Computed values

Within r2SCAN+rVV10, RhSn3PO4 in R3 is found to have an E_f of -1.61 eV per atom.
Within r2SCAN+rVV10 with independent particles and HSE06's gap, hexagonal zinc thioindate in P3m1, No. 156 is found to have an ε∞ (IPA) of 6.70, a spread of the absorption onset energy E_onset between polarisations of 0.54 eV, a maximum theoretical power conversion efficiency (PCE) of a solar absorber layer 500 nm thick of 24.6 % and an optical absorption coefficient α at 589 nm of 3.66 per μm. In experiments on ZnIn2S4 (phase not stated), the electronic permittivity is 6 (in the basal plane, 300 K, uniaxial (non-spinel) modification, infrared).
ZnTe with 10% ZnSe, doped with 10^20.3 cm⁻³ P, grown at 1000 °C with anion share 0.4 was studied in VASP (PBEsol with hybrid band edges), where its base-10 logarithm of the hole concentration per cm³ equals 20.10, its log10 of the compensating charge concentration in cm⁻³ equals 19.77 and its solute supersaturation Δμ equals 0.580 eV.
Within r2SCAN+rVV10, AuNa₂Sb in Cmcm, No. 63 is found to have an electron effective mass of 0.23 m_e.
rock-salt BaTe in Fm-3m (+2% biaxial strain in the (001) plane) was studied in HSEsol, where its calculated smallest direct gap equals 2.642 eV.
Within r2SCAN+rVV10, As₂SeS in P2₁, No. 4 is found to have a magnetic moment of 0.00 Bohr magnetons per atom.
CrCoF₆ in P-1, No. 2 was studied in r2SCAN+U, where its maximum on-site magnetic moment equals 3.14 Bohr magnetons, its magnetization equals 0.13 T and its E(lowest non-FM order) − E(FM) equals -72 meV per magnetic atom.
B2 NiAl in Pm-3m (at 5 GPa) was studied in DFT-PBEsol, where its density of states within about 0.2 eV of the Fermi energy equals 0.403 states/eV per atom, its avg. Fermi velocity vF equals 7.463 10⁵ m/s, its Voigt–Reuss–Hill shear modulus equals 85.32 GPa, its VRH Young's modulus equals 223.5 GPa, its single-crystal elastic constant C11 equals 249.0 GPa and its single-crystal elastic constant C12 equals 169.5 GPa. Experiment gives NiAl (Pm-3m) at ambient pressure a shear modulus of 76 GPa, a Young's modulus of 190 GPa, a C11 of 212 GPa and a C12 of 135.4 GPa (single crystal).
Within DFT-PBEsol, a neutral germanium antisite on the silicon site (Ge_Si) in SiGe in Pmma, No. 51 (Si-rich limit, 32-atom supercell under +3% (010) biaxial strain ({110} of the parent cubic lattice)) is found to have a formation enthalpy of -0.14 eV.
Ag₂Cs₂Cl in P4/mmm, No. 123 was studied in r2SCAN+rVV10, where its volume per atom equals 32.2 Å3/atom.
Within r2SCAN+rVV10, AuKTe in Pmma, No. 51 is found to have a mass per unit volume of 6.13 g/cm³, an energy above the convex hull of competing phases of 13 meV/atom and an atomization energy per atom of 3.13 eV per atom.
Within RPBE+D3, zinc-blende beryllium telluride (under uniaxial strain of +2% in the [111] direction) is found to have a harmonic mean of the directional hole effective masses of 0.276 m_e.
antifluorite dilithium oxide ((001) plane strained biaxially by +2%) was studied in DFT-PBEsol (remark: without LO-TO splitting), where its highest phonon wavenumber at q = 0 (without LO–TO splitting) equals 539 1/cm. Measurements on unstrained Li2O (antifluorite, Fm-3m) find a highest zone-centre phonon of 520 cm⁻¹ (powder, Raman spectroscopy).
V₂P₂O₇ in C2/m, No. 12 was studied in DFT-r2SCAN, where its volume per atom equals 11.1 Å3/atom.
Within DFT-r2SCAN, ZrIrGe in Pnma is found to have a magnetic moment of 0.00 Bohr magnetons per atom.
In₄SbAs₃ in P-43m, No. 215 was studied in PET-OMAD-S (machine-learned potential), where its Voigt–Reuss–Hill shear modulus equals 24.69 GPa, its VRH Young's modulus equals 63.87 GPa, its highest zone-center phonon frequency of the computed cell equals 203.7 1/cm, its ΔE_mix vs. F-43m InAs and F-43m InSb equals 14.29 meV/atom, its ν_VRH equals 0.293 and its empirically estimated Vickers hardness equals 3.728 GPa.
PdSr₂Se₃ in Immm, No. 71 was studied in SevenNet-l3i5 (machine-learned potential), where its lowest zone-center optical phonon frequency (negative if imaginary) equals -25.77 1/cm.
Within r2SCAN+rVV10, open-framework elemental silicon (Si24) in Cmcm, No. 63 is found to have a volume per atom of 21.6 Å3/atom. In experiments on Si (Fd-3m), the volume is 20.02 Å³/atom (298 K, diffraction).
gadolinium(III) nitride in Fm-3m, No. 225 was studied in DFT-r2SCAN, where its volume per atom equals 15.4 Å3/atom. As measured, it has a volume of 15.62 Å³/atom (diffraction).
ZnMgO₂ in R-3m, No. 166 was studied in PET-MAD-S 1.6 (machine-learned potential), where its volume per atom equals 9.5 Å3/atom.
zinc-blende gallium(III) antimonide ((110) plane strained biaxially by -0.75%) was studied in LAK, where its energy relative to the unstrained structure equals 1.357 meV/atom and its half-trace of the in-plane stress tensor (compression negative) equals -1.036 GPa.
Li₄HCl₃ in Pm-3m, No. 221 was studied in PBE+D3(BJ) (remark: doubtful: it includes the strain energy of another functional's geometry), where its ΔE_mix vs. Fm-3m LiCl and Fm-3m LiH equals 86.64 meV/atom.
Within DFT-HSE06, MgIn2Se4 in Fd-3m is found to have a calculated lowest direct bandgap of 1.83 eV.
Ni₄U₃Ge₄ in Immm, No. 71 was studied in DFT-r2SCAN, where its maximum on-site magnetic moment equals 2.30 Bohr magnetons, its magnetization equals 0.00 T, its spin polarization ratio at the Fermi energy (absolute value) equals 0.0 % and its E(lowest non-FM order) − E(FM) equals -20 meV per magnetic atom.
Within WC, c-boron nitride (at a pressure of 3 GPa) is found to have a harmonic mean of the directional hole effective masses of 0.522 m_e.
Cu₅Ir₃Ni₂ in P-4, No. 81 was studied in DFT-PBE, where its magnetic moment equals 0.00 Bohr magnetons per atom.
Within optB86b-vdW, LaBa₂P₂ in P-3m1, No. 164 is found to have a volume per atom of 38.4 Å3/atom.
Within DFT-HSE06, WTlF₇ in P3, No. 143 is found to have a calculated bandgap of 4.71 eV.
AlB2-type titanium diboride in P6/mmm, No. 191 (under biaxial strain of +2% in the (0001) plane, other dimensions fixed) was studied in DFT-r2SCAN (remark: without LO-TO splitting), where its highest phonon wavenumber at q = 0 (without LO–TO splitting) equals 809 1/cm.
Mn₃CdS₄ in Pmn2₁, No. 31 was studied in r2SCAN+rVV10 (remark: the magnetic order is undecided), where its magnetic moment equals 0.00 Bohr magnetons per atom.
a GaLa₃(110) slab in Pm-3m, No. 221 was studied in DFT-r2SCAN, where its surface energy equals 0.78 J m-2.
CdZnTe₂ in P-4m2, No. 115 was studied in DFT-PBEsol, where its volume per atom equals 31.0 Å3/atom.